Reported measurements

Q: What cell volume has been measured for K2CaAs2O7 (P21/c, Z = 4, diffraction)?
A: 760.9 Å³.

Q: What cell volume has been measured for SiO2 (high quartz, P6222, 9 atoms per cell)?
A: 118.1 Å³.

Q: What cell volume has been measured for Tm3Ru4Ge13 (Pr3Rh4Sn13 type, Pm-3n, 40 atoms per cell)?
A: 712.1 Å³.

Task: give the experimental result for Tm3Ni6Al2 (Ce3Ni6Si2 type, Im-3m, Z = 4).
Answer: cell volume 695.5 Å³

Q: What cell volume has been measured for NbAs (tetragonal NbAs-type, I41md, Z = 4, 300 K, powder XRD)?
A: 139.1 Å³.

Task: give the experimental result for Gd3CuAl3Ge2 (P-62m, 9 atoms per cell, X-ray diffraction).
Answer: cell volume 180.8 Å³

Task: give the experimental result for CeCr2Si2C (P4/mmm, 6 atoms per cell, diffraction).
Answer: cell volume 85.19 Å³

Task: give the experimental result for CeCu5Sn (Pnma, 28 atoms per cell, single crystal, single-crystal diffraction).
Answer: cell volume 446.6 Å³

Q: What cell volume has been measured for YbFe2O4 (R-3m, hexagonal axes, Z = 3, X-ray diffraction)?
A: 259 Å³.

Task: give the experimental result for MnSO3 (P21/c, Z = 8, diffraction).
Answer: cell volume 535.2 Å³

Q: What cell volume has been measured for ZnIn2S4 (polytype I, P3m1, 7 atoms per cell, 300 K)?
A: 158.4 Å³.

Task: give the experimental result for LaRh3B (Pm-3m, 5 atoms per cell, powder).
Answer: cell volume 76.82 Å³

Q: What cell volume has been measured for MnO2 (pyrolusite, P42/mnm, Z = 2, synthetic, from nitrate, X-ray diffraction)?
A: 55.24 Å³.

Q: What cell volume has been measured for CaF2 (cubic, Fm-3m, Z = 4, 300 K)?
A: 163 Å³.

Q: What cell volume has been measured for PrSc3B4O12 (C2/c, Z = 4, diffraction)?
A: 880.1 Å³.

Task: give the experimental result for InTe (I4/mcm, 16 atoms per cell, single crystal, 300 K, single-crystal X-ray diffraction).
Answer: cell volume 508.5 Å³

Q: What cell volume has been measured for Ca2Al2SiO7 (melilite, P-421m, Z = 2, 298 K, X-ray diffraction)?
A: 299.7 Å³.

Q: What cell volume has been measured for CrTe (NiAs type, P63/mmc, 4 atoms per cell)?
A: 85.75 Å³.

Task: give the experimental result for KZn13 (Fm-3c, Z = 8, diffraction).
Answer: cell volume 1897 Å³

Q: What cell volume has been measured for TmNi4In (F-43m, Z = 4, polycrystal, powder X-ray diffraction)?
A: 344.2 Å³.

Q: What cell volume has been measured for Ge3Ru2 (Pbcn, Z = 8, diffraction)?
A: 604.2 Å³.

Q: What cell volume has been measured for TlYbSe2 (α-NaFeO2 type, R-3m, hexagonal axes, 12 atoms per cell)?
A: 341.8 Å³.

Task: give the experimental result for SiO2 (C2/c, Z = 16, diffraction).
Answer: cell volume 549.5 Å³

Task: give the experimental result for K4SnO4 (P-1, Z = 2, diffraction).
Answer: cell volume 356.9 Å³

Q: What cell volume has been measured for TlMnF3 (cubic perovskite, Pm-3m, 5 atoms per cell, 60 K)?
A: 76.12 Å³.

Q: What cell volume has been measured for PuPd (Pnma, 8 atoms per cell, diffraction)?
A: 181.3 Å³.

Task: give the experimental result for Nb3CoS6 (P6322, 20 atoms per cell, powder neutron diffraction).
Answer: cell volume 340.2 Å³

Q: What cell volume has been measured for UBi2 (P4/nmm, Z = 2, X-ray powder diffraction)?
A: 176 Å³.

Task: give the experimental result for HfB2 (P6/mmm, 3 atoms per cell, diffraction).
Answer: cell volume 29.71 Å³

Q: What cell volume has been measured for WSi2 (C11b, I4/mmm, 6 atoms per cell)?
A: 81.42 Å³.

Q: What cell volume has been measured for H6C3N8 (P-1, Z = 2, 150 K, diffraction)?
A: 291.3 Å³.

Task: give the experimental result for KTaO3 (Pm-3m, 5 atoms per cell, X-ray powder diffraction).
Answer: cell volume 63.24 Å³